crystal, symmetry, case, experiment, theory, result
3R-WSe₂, -, T = 300 K, "WSe2 (P63/mmc): thermal conductivity 2.45 W/(m K) (along c, 295 K, time-domain thermoreflectance)", r²SCAN+rVV10, κ_lat 38 W m⁻¹ K⁻¹; monoisotopic lattice thermal conductivity 41 W m⁻¹ K⁻¹; phonon thermal conductivity κ_ph in grains of size 100 nm 15 W m⁻¹ K⁻¹; phonon thermal diffusivity 21 mm²/s; C_V/V 1.85 MJ/(m³ K); specific-heat-weighted anharmonic phonon linewidth in percent of frequency 0.21
Ta₂La₂CaN₆, No. 139, -, -, HSE06+SOC, "conductivity-to-relaxation-time ratio (undoped, a direction, 600 K) 0.0069 ×10¹⁸ per Ω m s; conductivity-to-relaxation-time ratio (undoped, a direction, 900 K) 0.14 ×10¹⁸ per Ω m s"